DFT results

MnFeCoRh [F-43m] was studied in r2SCAN meta-GGA, where its atomic volume equals 12.8 Å3/atom. Hf2Ta2HgSi [F222] was studied in r2SCAN meta-GGA, where its atomic volume equals 18.7 Å3/atom. orthorhombic Rb$_{3}$AuSi$_{4}$ [Pmmn] was studied in r2SCAN meta-GGA, where its atomic volume equals 32.0 Å3/atom. Within HSE06 hybrid DFT, trigonal RbLiMoO$_{4}$ [P31c] (+1% biaxial strain parallel to (0001)) is found to have an atomic volume of 18.7 Å3/atom. When SiAs2 (Pa-3) is measured, the volume is 18.21 Å³/atom (diffraction). Within vdW-DF3-opt2, pyrite-type SiAs$_{2}$ is found to have an atomic volume of 18.8 Å3/atom. Measurements on CuAl2 (I4/mcm) find a volume of 14.96 Å³/atom (diffraction). Within r2SCAN meta-GGA, fluorite-type CuAl$_{2}$ is found to have an atomic volume of 15.7 Å3/atom. triclinic C$_{18}$H$_{26}$K$_{2}$N$_{2}$O$_{4}$S$_{4}$ [P-1] was studied in r2SCAN+rVV10, where its atomic volume equals 10.3 Å3/atom. Within PBEsol+D3(BJ), tetragonal Ga$_{2}$AlAs$_{3}$ [I-4m2] (+1% biaxial strain parallel to (001)) is found to have an atomic volume of 22.6 Å3/atom. monoclinic SrMgCdInSn [C2] was studied in DFT (PBEsol), where its atomic volume equals 26.9 Å3/atom. Ti12CuSn3 [Pmmm] was studied in r2SCAN meta-GGA, where its atomic volume equals 17.4 Å3/atom. Within r2SCAN+rVV10, monoclinic RbTl$_{3}$U$_{2}$Te$_{6}$ [C2/m] is found to have an atomic volume of 37.1 Å3/atom. orthorhombic ScHf$_{2}$Ir$_{2}$PtSnBiTe [Imm2] was studied in r2SCAN meta-GGA, where its atomic volume equals 21.5 Å3/atom.